Simulation summary

monoclinic Bi₂MnFeO₆ [Pc] by r²SCAN+U → cell volume per atom 12.5 Å³/atom
monoclinic calcium squarate [C2/m] by DFT (r2SCAN) → cell volume per atom 13.2 Å³/atom
Ba3Mg4Cu2Ge6 [I4/mmm] by DFT (r2SCAN) → cell volume per atom 23.1 Å³/atom
1T-chromium ditelluride [P3̄m1] by DFT (PBE) → cell volume per atom 26.3 Å³/atom
cubic Ni₂HfGa [Fm3̄m] by DFT (r2SCAN) → cell volume per atom 13.7 Å³/atom [experimental value: volume = 13.81 Å³/atom (diffraction)]
rhombohedral GaBAs₂ [R3m], uniaxially strained by -1.5% along [0001] by DFT (r2SCAN) → cell volume per atom 18.0 Å³/atom
ZB gallium arsenide, -3% isotropic strain within the (111) plane by GFN1-xTB (tight binding) → cell volume per atom 23.1 Å³/atom [experimental value: unstrained GaAs (F-43m): volume = 22.59 Å³/atom (diffraction)]
rhombohedral KYS₂ [R3̄m], at 2 GPa by DFT (r2SCAN) → cell volume per atom 24.9 Å³/atom [experimental value: KYS2 (R-3m) at ambient pressure: volume = 25.54 Å³/atom (293 K, diffraction)]
monoclinic ferric oxide [C2] by r²SCAN+U → cell volume per atom 10.9 Å³/atom [experimental value: Fe2O3 (R-3c): volume = 10.04 Å³/atom (diffraction)]
tetragonal Rb₂AgPdCl₅ [I4mm] by hybrid DFT (HSE06) → cell volume per atom 31.2 Å³/atom
Zn2STe [P-4m2] by PBE+U → cell volume per atom 24.3 Å³/atom
orthorhombic Cu₂AlBS₄ [P222₁], non-spin-polarized by r²SCAN+rVV10 → cell volume per atom 16.0 Å³/atom
lucabindiite (KAs₄O₆Cl) by HSE06+D3 → cell volume per atom 17.1 Å³/atom [experimental value: volume = 17.68 Å³/atom (diffraction)]
gamma-TiAl [P4/mmm], at 2 GPa by DFT (r2SCAN) → cell volume per atom 15.8 Å³/atom
rock-salt ZnO [Fm-3m] by DFT (PBEsol) → cell volume per atom 9.8 Å³/atom [experimental value: ZnO (P63mc): volume = 11.90 Å³/atom (293 K, diffraction)]
fcc gold, at 12 GPa by DFT (LDA) → cell volume per atom 15.7 Å³/atom [experimental value: Au (Fm-3m) at ambient pressure: volume = 16.88 Å³/atom (293 K, diffraction)]
monoclinic Y₂Hf₄O₁₁ [C2] by DFT (PBE) → cell volume per atom 12.3 Å³/atom
tetragonal ordered In₀.₂₅Ga₀.₅Al₀.₂₅P [P4̄2m] by DFT (LDA) → cell volume per atom 21.0 Å³/atom
tetragonal TiAg [P4/nmm] by DFT (r2SCAN) → cell volume per atom 16.8 Å³/atom [experimental value: TiAg (P4/mmm): volume = 17.17 Å³/atom (diffraction)]
tetragonal palladium sulfide [P4₂/mmc] by DFT (PBEsol) → cell volume per atom 18.4 Å³/atom [experimental value: PdS (P42/m): volume = 17.07 Å³/atom (diffraction)]
tetragonal ordered In₀.₅Al₀.₅Sb [P4̄m2], -1.5% isotropic strain within the (001) plane by PET-OMAD-S (machine-learned potential) → cell volume per atom 31.3 Å³/atom
cubic Nb₆RhIn [Pm3̄] by DFT (r2SCAN) → cell volume per atom 17.8 Å³/atom
orthorhombic YNbCo₂Ge₂Si₂ [Immm] by DFT (r2SCAN) → cell volume per atom 15.4 Å³/atom
rhombohedral HoLuO₃ [R32] by optB86b-vdW → cell volume per atom 14.0 Å³/atom
monoclinic BiTeIO₆ [P2₁] by r²SCAN+rVV10 → cell volume per atom 14.8 Å³/atom
Pb2ZnSTe2 [P-3m1] by DFT (PBEsol) → cell volume per atom 27.0 Å³/atom
orthorhombic zirconium nitride bromide [Pmmn] by r²SCAN+rVV10 → cell volume per atom 21.5 Å³/atom [experimental value: volume = 21.37 Å³/atom (diffraction)]
orthorhombic KLiTiF₆ [Cmcm] by r²SCAN+U → cell volume per atom 13.9 Å³/atom
delafossite CuGaO2 [R-3m], +1% biaxial strain in the (0001) plane by PET-OMAD-S (machine-learned potential) → cell volume per atom 11.1 Å³/atom [experimental value: unstrained CuGaO2 (R-3m): volume = 11.32 Å³/atom (diffraction)]
tetragonal NdTiGe [P4/nmm] by DFT (PBE) → cell volume per atom 22.7 Å³/atom [experimental value: volume = 22.06 Å³/atom (diffraction)]
monoclinic BSeBr [P2₁/c] by r²SCAN+rVV10 → cell volume per atom 25.2 Å³/atom
Zn2HfTiN4 [Pmc21] by HSE06+D3 → cell volume per atom 11.1 Å³/atom